First-principles data

compound	symmetry	case	theory	remark	result	lab value
CuCdCl₄·4H₂O	P1̄, triclinic	-	r2SCAN+rVV10	-	volume 12.3 Å³ per atom	volume 12.84 Å³/atom (299 K, diffraction)
BaMgB2O5	C2	+1% biaxial strain in the (100) plane	r2SCAN	without LO-TO splitting	highest zone-center phonon 1371 cm⁻¹	-
MgMnSiO4	Pnma	-	r2SCAN+U	-	electron density of states mass 0.42 m_e; effective density of conduction states at 300 K 6.9e+18 per cm³; distance to the next conduction band of its spin 1.26 eV; hole mass 18 m_e; hole density of states mass 17 m_e; effective density of valence states at 300 K 1.8e+21 per cm³	-
Ba3Ho2Cu2PtO10	C2/m	at 300 K	r2SCAN	-	median free path (heat carriers) 39 nm; median speed (heat carriers) 2.4 km/s; median lifetime (heat carriers) 13 ps	-
AlAsSb (87.5% Sb)/HgCdSe (31.25% Hg) interface, coherently strained to (110)-oriented AlAs₀.₁₂₅Sb₀.₈₇₅	-	-	HSE06+SOC	this method failed a lab check: barrier for electrons	electron barrier from the first layer into the second -1.507 eV	-
Cd₂Cs₄GeSiTe₈	Pca2₁, orthorhombic	(0 1 4) facet	r2SCAN+rVV10	perhaps lowered by a distortion	surface energy 0.36 J/m²	-
Pd3Ag2Sn	Cmmm	119Sn Mössbauer spectrum	r2SCAN	-	isomer shift against CaSnO3 or SnO2 (Sn) 1.69 mm/s; quadrupole splitting (Sn) -0.51 mm/s; field gradient Vzz (Sn) 5.85 ×10²¹ V/m²; field gradient's asymmetry (Sn) 0.59	-
Cr₂Mg₂O₇	P1̄, triclinic	-	r2SCAN+U	-	effective density of valence states at 300 K 5.5e+20 per cm³; distance to the next valence band of its spin 0.05 eV; distance to the valence top of the other spin 1.54 eV	-
h-tungsten trioxide	P6/mmm, hexagonal	holes	r2SCAN+SOC	The undoped crystal's own electrons and holes change the coefficient by 10 μV/K or more up to 10¹⁸ per cm³ at 600 K and up to 10¹⁹ at 900 K, and the second set's often at heavier doping and lower temperature too. Those values, of which some even have their sign reversed, hang on the gap, and on giving electrons and holes the same relaxation time. r2SCAN usually makes a gap too narrow. HSE06 gives these bands a gap of 1.68 eV	Seebeck coefficient at 600 K (doping 1e+18 per cm³) 772 μV/K; Seebeck coefficient at 600 K (doping 1e+19 per cm³) 586 μV/K; Seebeck coefficient at 600 K (doping 1e+20 per cm³) 388 μV/K; Seebeck coefficient at 600 K (doping 1e+21 per cm³) 190 μV/K	-
Al₂Ca₃N₄	Pnna, orthorhombic	-	r2SCAN	-	theoretical least direct gap 3.04 eV	-
HfN₂Sc	R3̄m, rhombohedral	(101̄1) facet, top layer N, then Hf	r2SCAN	-	work function 3.90 eV	-
Ga₂Ni₂ScY	P3̄m1, trigonal	-	r2SCAN	-	states at the Fermi level per eV per atom of its element (Y 4d) 0.58; states at the Fermi level per eV per atom of its element (Sc 3d) 0.65; states at the Fermi level per eV per atom of its element (Ni 3d) 0.53; states at the Fermi level per eV per atom of its element (Ga 4s) 0.017; states at the Fermi level per eV per atom of its element (Ga 4p) 0.64	-
Al₈Ni₆Zn	R3̄, rhombohedral	-	r2SCAN	-	shear modulus 92.1 GPa; Young's modulus 228 GPa; Poisson ratio 0.24; density 5.19 g/cm³; hydrostatic bulk modulus 144 GPa; universal anisotropy index 0.10	-
RaFe2(PO4)2	P-1	-	r2SCAN+U	-	electron mass (along b) 4.7 m_e	-
La₂MgO₁₂Sr₂Ti₃	P1, triclinic	-	r2SCAN	-	bulk modulus 158 GPa	-
Ba3OsN3	P63/m	-	r2SCAN	With all its spins parallel, the crystal lies 52 meV per spin above this order in r2SCAN, which is far more than in the model. So its spins don't follow the model, and none of these values can be relied on	Curie Weiss temperature -177 K	-
AgF₄Mg	P2₁/c, monoclinic	-	r2SCAN shifted to the HSE06 gap	-	onset of direct absorption at 1 per μm 2.84 eV; theoretical onset above band gap 0.01 eV; onset of direct absorption at 10 per μm 3.04 eV; direct absorption at 589 nm 0.00 per μm; efficiency of an ideal solar cell 0.5 μm thick by direct absorption 6.2 %	-
Ga₅Ni	I4/mcm, tetragonal	-	r2SCAN	-	electrons per atom (filled shells, Ni 3d) 8.8; band centre from the Fermi level (filled shells, Ni 3d) -2.61 eV; electrons per atom (filled shells, Ga 4s) 1.1; band centre from the Fermi level (filled shells, Ga 4s) -6.31 eV; electrons per atom (filled shells, Ga 4p) 2.0; band centre from the Fermi level (filled shells, Ga 4p) -4.43 eV	-
P4/nmm LaOCl(001) on F4̄3m GaAs(100)	-	-	r2SCAN+rVV10 with HSE06 band edges	-	valence offset (film less substrate) -3.27 eV; conduction offset (film less substrate) 1.03 eV	-
V2O3	C2/c	u: 7.5, double counting: following, kelvin: 600	r2SCAN+DMFT at 600 K with U = 7.5 eV	-	magnetic ions' share of the states at the poorer edge of the gap by DMFT, taken as 0 if there is no gap or a wide band sets it 90 %	-
protactinium tetrafluoride	P4̄2₁c, tetragonal	-	r2SCAN	-	field gradient Vzz (F) 6.26 ×10²¹ V/m²; field gradient's asymmetry (F) 0.01	-
Ag₃BiTe₃	R3̄, rhombohedral	-	r2SCAN+rVV10 shifted to the HSE06 gap	-	theoretical onset above band gap 0.14 eV; onset of direct absorption at 10 per μm 1.53 eV; direct absorption at 589 nm 66 per μm; efficiency of an ideal solar cell 0.5 μm thick by direct absorption 29.1 %	-
RhRuNbO6	P-31c	-	r2SCAN	-	electrons per atom (filled shells, O 2p) 4.8; band centre from the Fermi level (filled shells, O 2p) -4.69 eV	-
Fe₃Pd₁₂Zn	P4/mmm, tetragonal	-	r2SCAN	-	field gradient Vzz (Zn) 0.39 ×10²¹ V/m²; field gradient's asymmetry (Zn) 0.00; quadrupole coupling size (Zn) 1.16 MHz; highest NQR line (Zn) 0.349 MHz	-